Computed values

Task: estimate the r2SCANh result for SrNiSi2O6 (space group C2/c).
Answer: band gap by r2SCANh 5.12 eV and excess of the least direct gap over the band gap by r2SCANh 0.00 eV

Task: estimate the r2SCAN+rVV10 result for PtGeS (space group Pca21).
Answer: density 9.79 g/cm³, energy above competing phases -232 meV/atom and cohesive energy 5.11 eV/atom

Q: What does GGA-PBEsol give for VMoN (space group I41md)?
A: The resistivity from phonons at 300 K (in the basal plane) is 31.91 μΩ cm, the resistivity from phonons at 300 K (along c) is 31.41 μΩ cm, the electron-phonon coupling constant λ is 0.399 and the electrons' mean free path at 300 K is 5.059 nm.

Q: What does r²SCAN give for TbScTa2O8 (space group P2)?
A: The density is 7.90 g/cm³.

Task: estimate the r²SCAN result for MnNi7H2 (space group Fm-3m).
Answer: density 8.49 g/cm³, cohesive energy 4.09 eV/atom and states at Fermi level 0.72 per eV per atom

Q: What does r2SCAN with independent particles and HSE06's gap, at 589 nm give for LaRhO3 (space group Pnma) (gap: HSE06, wavelength: 589, thickness: 500)?
A: The refractive index at 589 nm, if that lies below the direct gap is 3.13 and the birefringence at 589 nm, if that lies below the direct gap is 0.125.

Task: estimate the GGA-PBE result for YAuSi (space group P63mc).
Answer: volume 20.8 Å³ per atom
When it is measured, the volume is 20.03 Å³/atom (diffraction).

Task: estimate the r2SCAN+U result for Li2FeO4 (space group Fddd).
Answer: calculated least direct gap 1.60 eV

Task: estimate the GGA-PBEsol result for moissanite-6H (SiC) (-1.5% [0001] uniaxial strain).
Answer: lowest optical phonon at the zone centre (negative if imaginary) 140.1 cm⁻¹, mean lattice thermal conductivity at 300 K 384.6 W/(m K), lattice thermal conductivity across the c axis at 300 K 433.8 W/(m K), lattice thermal conductivity along the c axis at 300 K 286.2 W/(m K) and mean lattice thermal conductivity at 300 K with a single isotope of each element 435.4 W/(m K)
When SiC (6H, P63mc) is measured, the thermal conductivity is 4.9 W/(cm K) (293 K, doping 1e17 cm-3). When unstrained SiC (6H, P63mc) is measured, the thermal conductivity is 490 W/(m K) (single crystal, in the basal plane, 300 K, high purity) and the thermal conductivity is 273 W/(m K) (single crystal, along c, 300 K, semi-insulating).

Q: What does r²SCAN give for BaSiB2O6 (space group P21/c)?
A: The energy of formation is -2.88 eV per atom.

Task: estimate the r²SCAN result for ordered Na0.5Li0.5NiF3 (space group Pc).
Answer: volume 10.8 Å³ per atom

Task: estimate the GGA-PBE result for LaCo2Ge2 (space group I4/mmm).
Answer: volume 17.4 Å³ per atom

Task: estimate the optB86b-vdW result for ordered Hf0.25Zr0.75S2 (space group I-42m).
Answer: calculated smallest direct gap 1.045 eV

Q: What does HSE give for Sr2YTaO6 (space group R-3)?
A: The volume is 14.1 Å³ per atom.
Measurements on Sr2YTaO6 (P21/c) find a volume of 14.04 Å³/atom (293 K, diffraction).

Q: What does MACE-MPA-0 (machine-learned potential) give for rock salt ScAs (space group Fm-3m) (-2.4% (001) biaxial strain)?
A: The energy relative to the unstrained cell is 17.02 meV/atom and the mean in-plane stress, positive in tension is -5.902 GPa.

Q: What does GFN1-xTB (tight binding) give for AsB3N4 (space group P-43m)?
A: The lowest optical phonon at the zone centre (negative if imaginary) is -155.7 cm⁻¹.

Q: What does r²SCAN give for NaHoIn7 (space group P4/mmm)?
A: The density is 6.80 g/cm³ and the states at Fermi level is 0.417 per eV per atom.

Task: estimate the r2SCANh result for zinc blende GaAs (space group F-43m) ((111)-plane biaxial strain: -4.5%, cell clamped out of plane).
Answer: calculated band gap 1.70 eV
As measured, unstrained GaAs (F-43m) has a band gap of 1.35 eV (direct).

Q: What does GGA-PBEsol give for anti-NiAs-type NbN?
A: The lattice constant a is 2.958 Å, the lattice constant c is 5.503 Å, the density is 8.517 g/cm³ and the mean distance to the nearest neighbour is 2.193 Å.
Experimentally, it has a = 2.968, c = 5.535 Å (δ', anti-NiAs type, nominal formula, NbNx). Experimentally, NbN (hexagonal) has a density of 8.4 g/cm³.

Task: estimate the rev-vdW-DF2 result for Nb5Mo4Pd (space group P4/mmm).
Answer: density 9.53 g/cm³ and states at Fermi level 0.97 per eV per atom

Task: estimate the GGA-PBEsol result for Ga2AlPN2 (space group I-4m2) (remark: without LO-TO splitting).
Answer: top optical phonon 622 cm⁻¹

Q: What does r²SCAN give for RbZn4TlSb4 (space group C2) (nonmagnetic calculation)?
A: The volume is 26.8 Å³ per atom.

Task: estimate the rev-vdW-DF2 result for Cs11Hg4Te4F11 (space group R3m).
Answer: calculated band gap 0.00 eV

Task: estimate the r2SCAN with independent particles and HSE06's gap, where absorption reaches 1 per μm result for SrHg(SCN)4 (space group I222) (gap: HSE06, wavelength: 589, thickness: 500) (remark: by direct transitions alone, 0.17 eV above the indirect gap).
Answer: photon energy at which absorption reaches 1 per μm 3.33 eV

Q: What does PBE0@PBE give for SrBi2O6 (space group P-31m)?
A: The calculated band gap is 3.46 eV.
When it is measured, the optical gap is 2.0 eV (diffuse reflectance).

Q: What does r2SCAN+rVV10 give for BaSrNH (space group P3m1)?
A: The change of the mean refractive index with pressure is 25.62 10⁻³ per GPa, the largest stress-optic coefficient is 49.25 per TPa, the largest acousto-optic figure of merit for longitudinal sound is 45.64 10⁻¹⁵ s³/kg and the largest Brillouin figure n⁷p²/ρv is 1514 10⁻⁹ m² s/kg.

Task: estimate the GGA-PBEsol result for rock salt SrSe.
Answer: hole mass (harmonic mean over directions) 0.401 m_e, shear modulus (Hill average) 29.22 GPa, Young's modulus (Hill average) 72.18 GPa, elastic constant C11 106.9 GPa and elastic constant C12 14.71 GPa

Q: What does GGA-PBEsol give for hexagonal La2O2S (+2.4% (0001) biaxial strain)?
A: The mean electron mass is 0.93 electron masses.

Q: What does r²SCAN give for BAsO3 (space group R3)?
A: The energy of formation is -1.86 eV per atom.

Task: estimate the GGA-PBE result for KBF4 (space group P6222).
Answer: density 1.81 g/cm³, energy above competing phases 8 meV/atom and cohesive energy 4.98 eV/atom
Measurements on KBF4 (orthorhombic, Pnma) find a density of 2.498 g/cm³.

Task: estimate the r2SCAN+rVV10 result for layered perovskite K2MgF4.
Answer: density 2.93 g/cm³, energy above competing phases -1 meV/atom and cohesive energy 4.47 eV/atom
In experiments on it, the density is 2.88 g/cm³ (pycnometry).

Task: estimate the r²SCAN result for HfNbC2 (space group P4/mmm).
Answer: elastic constant C13 115.4 GPa, elastic constant C33 621.3 GPa, elastic constant C44 193.3 GPa, Drude plasma energy (mean over directions) 6.217 eV, Drude plasma energy (in the basal plane) 5.970 eV and Drude plasma energy (along c) 6.684 eV